First-principles data

O'3-NaNiO2 [C2/m] by AM05 -> lattice parameter along the a axis 5.424 angstrom, unit-cell parameter b 2.820 angstrom, c-axis length 5.558 angstrom, unit-cell angle β 111.26 degrees [observed: a = 5.319, b = 2.845, c = 5.583 Å (Rietveld refinement of powder X-ray and neutron diffraction, on the paper's own axes)]
ScMn2Pd9 [No. 123] by DFT (r2SCAN) -> Sc-3d N(E_F) per eV per Sc atom 0.33, Mn-3d N(E_F) per eV per Mn atom 0.20, Pd-4d N(E_F) per eV per Pd atom 0.69
Ba6IrCu2 [No. 58] by DFT (r2SCAN) -> cell volume per atom 45.8 Å^3/atom
amorphous Sn42In31Ga27 oxide by r2SCAN+rVV10 (remark: a learned potential made the glass; this method failed its lab check; its conductivities tend to be low) -> vibrational thermal conductivity at 600 K in the Allen–Feldman model 0.931 W/mK
CoPt2 [Immm], on the lattice of RhPt2 by hybrid DFT (HSE06) -> lowest optical phonon frequency at Γ (imaginary shown as negative) 93.02 cm⁻¹
gallium monophosphide [No. 216] by hybrid DFT (HSE06) -> computed energy gap including spin-orbit interaction 2.22 eV [observed: band gap 2.24 eV (p-type)]
Cr2Te2Se [No. 166] by r2SCAN+rVV10 -> electron effective mass in the ab plane 1.0 m_0, electron effective mass along [001] 1.3 m_0
wolframite-type GaTaO4 [P2/c] by SCAN+rVV10 -> cell volume per atom 10.5 Å^3/atom
BaHfOS2 [No. 123], hole transport by HSE06 + SOC -> max. power factor/τ (T = 300 K) 14 ×10¹⁰ W/(m K² s), max. power factor/τ (T = 600 K) 47 ×10¹⁰ W/(m K² s), max. power factor/τ (T = 900 K) 86 ×10¹⁰ W/(m K² s)
Si2(CN2)N2 [No. 41], N_i by DD-RSH-CAM -> (-3/-2) level relative to the valence band maximum 5.84 eV, (-3/-2) level's depth below the conduction band minimum 1.62 eV
AuCN [P6mm] by r2SCAN+rVV10 and r2SCAN -> elastic modulus c11 35.3 GPa, elastic modulus c12 14.7 GPa, elastic modulus c13 15.3 GPa, elastic modulus c33 773 GPa, elastic modulus c44 1.9 GPa
GaN with an a-In0.8Hf0.2O1.6 overlayer by r2SCAN with hybrid band edges (remark: a learned potential made the glass; this method failed a lab check: barrier for electrons) -> electron barrier height -1.213 eV